LAK predicts that Al3PSb2 (I-4m2) (under 3 GPa) has an atomic volume of 25.9 Å3/atom.
r2SCAN + SOC predicts that p-type carriers in AgSnSeF (P4/nmm) (remark: The undoped crystal's own electrons and holes change the coefficient by 10 μV/K or more up to 10¹⁸ per cm³ at 900 K, and the second set's often at heavier doping and lower temperature too. Those values hang on the gap, and on giving electrons and holes the same relaxation time. r2SCAN usually makes a gap too narrow. HSE06 gives these bands a gap of 1.60 eV) has a largest ratio of power factor to scattering time at 300 K of 38 ×10¹⁰ W/(m K² s), a largest ratio of power factor to scattering time at 600 K of 70 ×10¹⁰ W/(m K² s) and a largest ratio of power factor to scattering time at 900 K of 92 ×10¹⁰ W/(m K² s).
r²SCAN predicts that TiWB3 (Cmcm) has an interband contribution to ε2 at 3 eV of 16 and an interband contribution to ε2 at 5 eV of 11.
rev-vdW-DF2 predicts that monoclinic CuMnO2 has a length of lattice vector a of 5.579 Å, a b lattice parameter of 2.869 Å, a c of 5.909 Å and a unit-cell angle β of 103.71 degrees. Experimentally, it has a = 5.592, b = 2.883, c = 5.892 Å (on the paper's own axes).
r²SCAN predicts that Dy2RhSi3 (P63/mmc) has a ⟨q_Bader⟩(Dy) of 1.62 e, a ⟨q_Bader⟩(Rh) of -1.45 e and a ⟨q_Bader⟩(Si) of -0.60 e.
PBEsol+D3(BJ) predicts that Mg substituting for Ge in chalcopyrite CdGeAs2 (I-42d) (10% Mg) (remark: doubtful) has a net spin magnetisation per cell of 0.000 μB.
r2SCAN+rVV10 shifted to the HSE06 gap predicts that NaTlPaCl6 (P-31c) has a threshold energy for direct absorption of 1 per micrometer of 4.71 eV, a calculated absorption edge offset above Eg of 1.30 eV, a threshold energy for direct absorption of 10 per micrometer of 6.04 eV, an α at 589 nm (direct transitions only) of 0.00 per μm and a η_max of an ideal 0.5 μm thick solar cell (direct transitions only) of 0.2 %.
r²SCAN predicts that Pt4Zn3In (I4/mmm) has a plasma frequency of 7.11 eV, an rms band velocity at the Fermi level of 12.6 ×10⁵ m/s, a ρ0λ product of 12.7 ×10⁻¹⁶ Ω m², a lowest plasma frequency ωp of 6.29 eV, a largest principal value of ωp of 8.52 eV and a ρλ product along the best axis of 8.78 ×10⁻¹⁶ Ω m².
r2SCAN+rVV10 gives CoAl(110) on W-ended WC(0001) (tungsten carbide structure) an interface separation energy of 4.77 J/m², a work of adhesion (capped at twice the metal surface energy) of 4.77 J/m², a contact angle (CA) of 38 degrees and a metal–substrate distance of 2.22 Å.
r²SCAN gives a nearest-neighbor C_O–Ga_i pair in beta-gallium oxide (C2/m) (remark: C_O–Ga_i(+6) may not be converged) a (6+/3+) charge transition level above the VBM of 0.70 eV.
HSE06 + SOC gives electrons in Ag3CrO4Cl (P4/nmm) a thermopower at 300 K for a doping level of 1e+18 cm⁻³ of -612 μV/K, a thermopower at 300 K for a doping level of 1e+19 cm⁻³ of -416 μV/K, a thermopower at 300 K for a doping level of 1e+20 cm⁻³ of -229 μV/K and a thermopower at 300 K for a doping level of 1e+21 cm⁻³ of -84 μV/K.
r2SCAN+rVV10 gives Y2SbTe (P4/mmm) a minimum Y–Sb interatomic distance of 3.08 Å and a minimum Y–Te interatomic distance of 3.08 Å.
r²SCAN gives Ba2AgOsO6 (I4/m) an electron effective mass for density of states calculations of 5.0 m₀, an effective DOS Nc (T = 300 K) of 2.8e+20 per cm³, an E(next same-spin CB) − E(lowest CB) of 0.02 eV, a hole effective mass mh* of 11 m₀, a m*_DOS,h of 11 m₀ and a 300 K effective density of valence-band states NV of 9e+20 per cm³.
r²SCAN gives K2PtS2 (Immm) a shear modulus of 21.5 GPa, a Young's modulus of 54.8 GPa, a Poisson's ratio ν of 0.27, a ρ of 4.64 g/cm³, a bulk modulus (K) of 37.4 GPa and a universal anisotropy index A^U of 1.3.
r²SCAN predicts that TiMoCu (P4/nmm) has a formation energy from the elements of -0.17 eV/atom.
r²SCAN gives interstitial vanadium diffusion in diamond-cubic silicon (Fd-3m) (q=0, unpaired electrons: 1) (remark: If the spin changes on the way, to 5 unpaired electrons, the barrier in r2SCAN could be as low as 1.18 eV; In HSE06 the form with 5 unpaired electrons is 0.09 eV lower, and its own barrier is 1.00 eV; If the spin changes on the way, to 3 unpaired electrons, the barrier in r2SCAN could be as low as 1.38 eV; If the spin changes on the way, to 3 unpaired electrons, the barrier in HSE06 could be as low as 1.12 eV) a three-dimensional migration energy of 1.61 eV.